DFT results

- Si(SO4)2 (C2/m): r2SCAN+rVV10 bulk elastic modulus 28 GPa
- bismuth selenobromide (P63mc): RS-DDH+SOC calculated bandgap energy 1.21 eV; vs expt.: BiSeBr (Pnma): band gap 1.5 eV (experimental value quoted from Springer Materials)
- Rb10Te4Se (I4/m): r2SCAN+rVV10 Rb 4p electron count per atom (filled states) 6.0, band center ε_4p − E_VBM of occupied Rb states -10.85 eV, Te 5s electron count per atom (filled states) 1.8, band center ε_5s − E_VBM of occupied Te states -8.59 eV, Te 5p electron count per atom (filled states) 5.4, band center ε_5p − E_VBM of occupied Te states -0.24 eV
- Co3GeSi5 (P3m1): DFT (PBEsol) bulk elastic modulus 185 GPa
- K4Na2BiP (P-6m2): r2SCAN+rVV10 E_f -0.45 eV atom⁻¹
- CaGe2O5 (P-1): rigid-ion Morse (force field) (remark: doubtful) lowest zone-centre optic mode frequency (negative when imaginary) 80.51 cm-1
- LuTeI (P3m1): r2SCAN+rVV10 atomic volume 35.9 Å^3/atom
- lithium tungstate-I: r2SCAN meta-GGA elastic modulus c15 -0.1 GPa
- KPbScBr6 (P-31c): r2SCAN+rVV10 atomic volume 34.8 Å^3/atom
- C8H32N4O16P4 (I-4): HSE06+D3(BJ) calculated minimum direct energy gap 7.473 eV
- TaMnFeGe (F-43m): r2SCAN shifted to the HSE06 gap long-wavelength refractive index 4.46, ε∞ 19.9, refractive index n (λ = 589 nm) 5.44, threshold energy for direct absorption of 1 per micrometer 1.98 eV, calculated absorption onset relative to the band gap 0.68 eV, threshold energy for direct absorption of 10 per micrometer 2.38 eV
- CdZnS2 (Pmc21), Va_Cd: HSE06 hybrid DFT (remark: further charges may be stable) transition level (+2/0) above Ev 0.77 eV, transition level (+2/0) below Ec 1.85 eV, transition level (0/-2) above Ev 1.04 eV, transition level (0/-2) below Ec 1.58 eV
- Zr2Co3Ni (R-3m): r2SCAN + spin-orbit coupling m_orb(Co) for M ∥ c 0.061 μB, m_orb(Ni) for M ∥ c 0.008 μB, Co orbital moment for magnetization along the a axis 0.071 μB
- Na3InCl6 (R3), Mg_Na (site 3 of 3), site fraction 1/9: SCAN net spin magnetic moment per cell 1 μB, largest on-site spin moment 0.403 μB
- SrPd2Bi (R-3m): r2SCAN+rVV10 Drude plasma frequency 4.61 eV, root-mean-square Fermi velocity 6.06 ×10⁵ m/s, ρ·λ 15.9 ×10⁻¹⁶ Ω m², minimum unscreened plasma frequency 2.01 eV, largest principal plasma frequency 5.46 eV, ρλ along the most favorable axis 11.9 ×10⁻¹⁶ Ω m²
- IrVO5 (Pnma): r2SCAN+U largest atomic magnetic moment 0.37 μB, saturation magnetization 0.00 T, unsigned degree of spin polarisation at EF 0.00 %, lowest energy among non-FM spin configurations, referenced to FM -13 meV per magnetic atom
- TlCuHg2F8 (P-1): r2SCAN+U atomic volume 14.1 Å^3/atom
- TiW4 (I4/m), (110) surface, 5.0 Å film: DFT (PBEsol) surface energy γ 4.07 J/m²
- Mg3Al2O6 (R3m): DFT (PBEsol) electron band mass 0.34 m_0
- AlB2N3 (I-4m2), biaxial ε∥ = +0.5%, (001) plane: PET-OMat-S (machine-learned potential) strain energy 0.690 meV per atom, direction-averaged in-plane stress σip (positive for tension) 2.973 GPa
- OBr2 (I41/amd), at 0.5 GPa: r2SCAN+D3(BJ) calculated bandgap energy 0.39 eV
- Ca4ScTe5 (I4/mmm): r2SCAN+rVV10 energy width ΔE of the hyperbolic window 0.33 eV, average imaginary part of the interband relative permittivity (800–2500 nm) 3.9
- NiTi2O2(PO4)2 (P21/c): r2SCAN+U and HSE06 static dielectric constant κ 11.1
- Dy3CoGaSe7 (P63): r2SCAN meta-GGA electron effective mass along the c axis 2.5 m_0
- LiCrBr4 (P2/m): r2SCAN+U+rVV10 E_f -1.22 eV atom⁻¹
- BaPdGeSi2 (I4mm): optPBE-vdW (remark: doubtful: it includes the strain energy of another functional's geometry) E_f -0.49 eV atom⁻¹
- Ba3UVS6 (R-3c), absolute temperature 600 K: r2SCAN+rVV10 κL along a in a single 100 nm grain 0.72 W/m·K, lattice thermal conductivity along the b axis within a single 100 nm grain 0.72 W/m·K, phonon thermal conductivity in the c direction inside one 100 nm grain 1.0 W/m·K
- Lu2CrO6 (P42/nnm), temperature: 300: r2SCAN meta-GGA lattice thermal conductivity along [001] at room temperature obtained by solving the BTE with r2SCAN force constants 2.23 W/m·K
- HfTiFe (Imma): r2SCAN meta-GGA Drude plasma frequency 2.80 eV, root-mean-square Fermi velocity 3.32 ×10⁵ m/s, ρ·λ 22.4 ×10⁻¹⁶ Ω m², minimum unscreened plasma frequency 2.28 eV, largest principal plasma frequency 3.29 eV, ρλ along the most favorable axis 16.2 ×10⁻¹⁶ Ω m²
- Rh5Ga4Ge (P4/mmm): r2SCAN meta-GGA reflectance at 450 nm 48 %, reflectance at 550 nm 48 %, reflectance at 633 nm 48 %, reflectance at 650 nm 48 %
- Tl3Y2NpS6 (C2/m): r2SCAN+rVV10 electron density-of-states effective mass 3.2 m_0, conduction-band effective DOS at room temperature 1.4e+20 per cm³, energy separation to the next conduction band of the same spin 0.03 eV, mh 6.8 m_0, hole DOS mass mdh 6.9 m_0, valence-band effective DOS at room temperature 4.5e+20 per cm³
- Sr3CaN2F2 (R-3m): r2SCAN+D3(BJ) mean clamped-ion dielectric constant 4.206, polarization-averaged long-wavelength refractive index 2.051